DFT results

tetragonal CsCd4As3 [P4/mmm]
functional: r²SCAN+rVV10
volume: 27.3 Å³ per atom
experimental value: volume = 27.29 Å³/atom (200 K, diffraction)

K2ScSi4O10F [I4/m]
functional: r2SCAN
electron density of states mass: 0.54 m_e
effective density of conduction states at 300 K: 9.9e+18 per cm³
distance to the next conduction band: 0.39 eV
hole mass: 3.8 m_e
hole density of states mass: 4.8 m_e
effective density of valence states at 300 K: 2.6e+20 per cm³